We ran PBEsol on rhombohedral LaZn [R3̄m] and found that its volume is 25 Å³ per atom. In the lab, LaZn (Pm-3m) shows a volume of 26.37 Å³/atom (diffraction).
When KLi2NbS4 [I-42m] is calculated with r2SCAN (remark: without LO-TO splitting), the top optical phonon is 428 cm⁻¹.
We ran r2SCAN on the (001) surface of HfSe2 [P21/c] (6.6 Å film) and found that its surface ionization energy is 6.4 eV.
We ran r2SCAN+rVV10 on monoclinic CsSbO₂ [C2/c] and found that its mean mass of the heavier carrier is 3.48 mₑ and its ratio of the heavier carrier's mean mass to the lighter one's is 2.60.